Q: What does r2SCAN meta-GGA give for Ir2MnGa (P4/mmm)?
A: The energy above the hull (EAH) is 32 meV per atom, the atomisation energy per atom is 5.55 eV/atom, the density of states at the Fermi level is 0.43 per eV per atom, the unrenormalized Sommerfeld coefficient γ0 is 4.04 mJ/(mol K²), the ρ_calc is 15.19 g cm⁻³ and the heat of formation with spin-orbit effects included is -0.447 eV/atom.

Q: What does r2SCAN meta-GGA give for CaNi4AsP2 (P4/mmm)?
A: The energy above the hull (EAH) is 73 meV per atom, the atomisation energy per atom is 4.46 eV/atom, the density of states at the Fermi level is 0.57 per eV per atom, the unrenormalized Sommerfeld coefficient γ0 is 10.80 mJ/(mol K²) and the ρ_calc is 6.20 g cm⁻³.

Task: estimate the r2SCAN meta-GGA result for Zr2TiNiPd3As4 (Pm).
Answer: energy above the hull (EAH) 19 meV per atom, atomisation energy per atom 4.90 eV/atom, density of states at the Fermi level 0.11 per eV per atom, unrenormalized Sommerfeld coefficient γ0 2.9 mJ/(mol K²) and ρ_calc 7.99 g cm⁻³

Q: What does r2SCAN meta-GGA give for Zr2PdZn (P4/mmm)?
A: The energy above the hull (EAH) is 59 meV per atom, the atomisation energy per atom is 4.68 eV/atom, the density of states at the Fermi level is 0.78 per eV per atom, the unrenormalized Sommerfeld coefficient γ0 is 7.40 mJ/(mol K²) and the ρ_calc is 7.98 g cm⁻³.

Q: What does r2SCAN meta-GGA give for Ba3Zn11 (Immm)?
A: The energy above the hull (EAH) is 88 meV per atom, the atomisation energy per atom is 1.76 eV/atom, the density of states at the Fermi level is 0.49 per eV per atom, the unrenormalized Sommerfeld coefficient γ0 is 16.1 mJ/(mol K²) and the ρ_calc is 5.90 g cm⁻³.

Task: estimate the r2SCAN meta-GGA result for Mo2Mn21C6 (Fm-3m).
Answer: energy above the hull (EAH) 100 meV per atom, atomisation energy per atom 4.28 eV/atom, density of states at the Fermi level 0.42 per eV per atom, unrenormalized Sommerfeld coefficient γ0 28.7 mJ/(mol K²) and ρ_calc 7.70 g cm⁻³

Q: What does r2SCAN meta-GGA give for La2MgNi (P4/mmm)?
A: The energy above the hull (EAH) is 63 meV per atom, the atomisation energy per atom is 3.70 eV/atom, the density of states at the Fermi level is 0.74 per eV per atom, the unrenormalized Sommerfeld coefficient γ0 is 7.00 mJ/(mol K²) and the ρ_calc is 5.58 g cm⁻³.

Q: What does r2SCAN meta-GGA give for TaCrMn4 (F-43m)?
A: The energy above the hull (EAH) is 156 meV per atom, the atomisation energy per atom is 3.95 eV/atom, the density of states at the Fermi level is 0.63 per eV per atom, the unrenormalized Sommerfeld coefficient γ0 is 8.94 mJ/(mol K²), the ρ_calc is 9.13 g cm⁻³ and the heat of formation with spin-orbit effects included is 0.111 eV/atom.

Task: estimate the r2SCAN meta-GGA result for PtAu2Zn6 (Fmmm).
Answer: energy above the hull (EAH) 47 meV per atom, atomisation energy per atom 2.64 eV/atom, density of states at the Fermi level 0.24 per eV per atom, unrenormalized Sommerfeld coefficient γ0 5.04 mJ/(mol K²), ρ_calc 12.24 g cm⁻³ and heat of formation with spin-orbit effects included -0.264 eV/atom

Q: What does r2SCAN meta-GGA give for Sr16Cu8O16(BO3)(CO3)7 (P1)?
A: The energy above the hull (EAH) is 22 meV per atom, the atomisation energy per atom is 5.47 eV/atom, the density of states at the Fermi level is 0.06 per eV per atom, the unrenormalized Sommerfeld coefficient γ0 is 10.1 mJ/(mol K²) and the ρ_calc is 4.88 g cm⁻³.

Q: What does r2SCAN meta-GGA give for Sc2MnPt9 (P4/mmm)?
A: The energy above the hull (EAH) is 7 meV per atom, the atomisation energy per atom is 6.11 eV/atom, the density of states at the Fermi level is 0.77 per eV per atom, the unrenormalized Sommerfeld coefficient γ0 is 21.7 mJ/(mol K²), the ρ_calc is 16.98 g cm⁻³ and the heat of formation with spin-orbit effects included is -0.882 eV/atom.

Q: What does r2SCAN meta-GGA give for RhCu3 (Pm-3m)?
A: The energy above the hull (EAH) is 41 meV per atom, the atomisation energy per atom is 4.24 eV/atom, the density of states at the Fermi level is 0.72 per eV per atom, the unrenormalized Sommerfeld coefficient γ0 is 6.84 mJ/(mol K²) and the ρ_calc is 10.05 g cm⁻³.

Q: What does r2SCAN meta-GGA give for Sc3Co3Zn8 (Immm)?
A: The energy above the hull (EAH) is 44 meV per atom, the atomisation energy per atom is 2.97 eV/atom, the density of states at the Fermi level is 0.50 per eV per atom, the unrenormalized Sommerfeld coefficient γ0 is 16.4 mJ/(mol K²) and the ρ_calc is 6.52 g cm⁻³.

Task: estimate the r2SCAN meta-GGA result for Pt6SnTe2 (I4mm).
Answer: energy above the hull (EAH) 116 meV per atom, atomisation energy per atom 4.88 eV/atom, density of states at the Fermi level 0.32 per eV per atom, unrenormalized Sommerfeld coefficient γ0 6.84 mJ/(mol K²), ρ_calc 14.89 g cm⁻³ and heat of formation with spin-orbit effects included -0.176 eV/atom

Q: What does r2SCAN meta-GGA give for Ca3RhN3 (P63/m)?
A: The energy above the hull (EAH) is 53 meV per atom, the atomisation energy per atom is 4.47 eV/atom, the density of states at the Fermi level is 0.53 per eV per atom, the unrenormalized Sommerfeld coefficient γ0 is 8.68 mJ/(mol K²) and the ρ_calc is 3.87 g cm⁻³.

Task: estimate the r2SCAN meta-GGA result for Y2PdPt9 (P4/mmm).
Answer: energy above the hull (EAH) 56 meV per atom, atomisation energy per atom 5.98 eV/atom, density of states at the Fermi level 0.99 per eV per atom, unrenormalized Sommerfeld coefficient γ0 28.0 mJ/(mol K²), ρ_calc 17.07 g cm⁻³ and heat of formation with spin-orbit effects included -0.659 eV/atom

Q: What does r²SCAN+U+rVV10 give for PbCu2MnCl8 (P-1)?
A: The energy above the hull (EAH) is 104 meV per atom, the density of states at the Fermi level is 0.28 per eV per atom, the unrenormalized Sommerfeld coefficient γ0 is 7.9 mJ/(mol K²), the ρ_calc is 3.92 g cm⁻³ and the heat of formation with spin-orbit effects included is -1.003 eV/atom.

Q: What does r2SCAN meta-GGA give for Mg2AgAu4Sn (R-3m)?
A: The energy above the hull (EAH) is 59 meV per atom, the atomisation energy per atom is 3.23 eV/atom, the density of states at the Fermi level is 0.26 per eV per atom, the unrenormalized Sommerfeld coefficient γ0 is 4.96 mJ/(mol K²), the ρ_calc is 12.05 g cm⁻³ and the heat of formation with spin-orbit effects included is -0.319 eV/atom.

Task: estimate the r²SCAN+U result for RbSrPu2I8 (P2/m).
Answer: energy above the hull (EAH) 41 meV per atom, density of states at the Fermi level 0.52 per eV per atom, unrenormalized Sommerfeld coefficient γ0 14.8 mJ/(mol K²), ρ_calc 4.79 g cm⁻³ and density of states at the Fermi level with spin-orbit coupling 0.61 per eV per atom

Task: estimate the r2SCAN meta-GGA result for ScPt (Cmcm).
Answer: energy above the hull (EAH) 37 meV per atom, atomisation energy per atom 6.14 eV/atom, density of states at the Fermi level 0.71 per eV per atom, unrenormalized Sommerfeld coefficient γ0 3.36 mJ/(mol K²), ρ_calc 10.72 g cm⁻³ and heat of formation with spin-orbit effects included -1.256 eV/atom
In experiments on ScPt (CsCl type, Pm-3m), the Sommerfeld coefficient is 2.64 mJ/(mol K²). In experiments on ScPt (Pm-3m), the formation enthalpy is -209.6 kJ/mol, or -1.086 eV/atom.

Task: estimate the r2SCAN meta-GGA result for Ce3Tl (Pm-3m).
Answer: energy above the hull (EAH) 0.0 meV per atom, atomisation energy per atom 3.77 eV/atom, unrenormalized Sommerfeld coefficient γ0 18.00 mJ/(mol K²), ρ_calc 8.79 g cm⁻³ and heat of formation with spin-orbit effects included -0.292 eV/atom

Q: What does r²SCAN+rVV10 give for La5Au2O2 (Fmmm)?
A: The energy above the hull (EAH) is 39 meV per atom, the atomisation energy per atom is 5.58 eV/atom, the density of states at the Fermi level is 0.57 per eV per atom, the unrenormalized Sommerfeld coefficient γ0 is 12.06 mJ/(mol K²), the ρ_calc is 7.87 g cm⁻³ and the heat of formation with spin-orbit effects included is -1.765 eV/atom.

Q: What does r2SCAN meta-GGA give for Tc3Pd (P63/mmc)?
A: The energy above the hull (EAH) is 0.0 meV per atom, the atomisation energy per atom is 5.81 eV/atom, the density of states at the Fermi level is 0.39 per eV per atom, the unrenormalized Sommerfeld coefficient γ0 is 3.68 mJ/(mol K²) and the ρ_calc is 11.64 g cm⁻³.

Q: What does r2SCAN meta-GGA give for LaNbNi10 (Pmmm)?
A: The energy above the hull (EAH) is 94 meV per atom, the atomisation energy per atom is 4.86 eV/atom, the density of states at the Fermi level is 0.77 per eV per atom, the unrenormalized Sommerfeld coefficient γ0 is 21.7 mJ/(mol K²) and the ρ_calc is 8.72 g cm⁻³.

Q: What does r2SCAN meta-GGA give for CaPtSn3 (I4mm)?
A: The energy above the hull (EAH) is 86 meV per atom, the atomisation energy per atom is 4.05 eV/atom, the density of states at the Fermi level is 0.28 per eV per atom, the unrenormalized Sommerfeld coefficient γ0 is 3.30 mJ/(mol K²), the ρ_calc is 7.68 g cm⁻³ and the heat of formation with spin-orbit effects included is -0.529 eV/atom.

Task: estimate the r2SCAN meta-GGA result for La2TiIr4Si3 (P-4m2).
Answer: energy above the hull (EAH) 0.0 meV per atom, atomisation energy per atom 6.59 eV/atom, density of states at the Fermi level 0.47 per eV per atom, unrenormalized Sommerfeld coefficient γ0 11.0 mJ/(mol K²), ρ_calc 10.88 g cm⁻³ and heat of formation with spin-orbit effects included -1.083 eV/atom

Task: estimate the r2SCAN meta-GGA result for CaLaNi2P2 (P-3m1).
Answer: energy above the hull (EAH) 0.0 meV per atom, atomisation energy per atom 4.84 eV/atom, density of states at the Fermi level 0.33 per eV per atom, unrenormalized Sommerfeld coefficient γ0 4.68 mJ/(mol K²) and ρ_calc 5.38 g cm⁻³

Q: What does r2SCAN meta-GGA give for MgCu6Ga6 (Immm)?
A: The energy above the hull (EAH) is 25 meV per atom, the atomisation energy per atom is 3.37 eV/atom, the density of states at the Fermi level is 0.29 per eV per atom, the unrenormalized Sommerfeld coefficient γ0 is 9.0 mJ/(mol K²) and the ρ_calc is 7.48 g cm⁻³.

Q: What does r²SCAN+rVV10 give for TlHgAuTe2 (P2/c)?
A: The energy above the hull (EAH) is 55 meV per atom, the atomisation energy per atom is 2.53 eV/atom, the density of states at the Fermi level is 0.03 per eV per atom, the unrenormalized Sommerfeld coefficient γ0 is 0.30 mJ/(mol K²), the ρ_calc is 9.06 g cm⁻³ and the heat of formation with spin-orbit effects included is -0.118 eV/atom.

Q: What does r2SCAN meta-GGA give for Pd5InS (P4/mmm)?
A: The energy above the hull (EAH) is 13 meV per atom, the atomisation energy per atom is 4.11 eV/atom, the density of states at the Fermi level is 0.45 per eV per atom, the unrenormalized Sommerfeld coefficient γ0 is 7.42 mJ/(mol K²) and the ρ_calc is 10.19 g cm⁻³.

Q: What does r2SCAN meta-GGA give for TiRhCuZn (I-4m2)?
A: The energy above the hull (EAH) is 68 meV per atom, the atomisation energy per atom is 4.33 eV/atom, the density of states at the Fermi level is 0.28 per eV per atom, the unrenormalized Sommerfeld coefficient γ0 is 2.64 mJ/(mol K²) and the ρ_calc is 8.60 g cm⁻³.

Task: estimate the r2SCAN meta-GGA result for Sc3FeB7 (Cmcm).
Answer: energy above the hull (EAH) 15 meV per atom, atomisation energy per atom 6.25 eV/atom, density of states at the Fermi level 0.24 per eV per atom, unrenormalized Sommerfeld coefficient γ0 6.4 mJ/(mol K²) and ρ_calc 4.15 g cm⁻³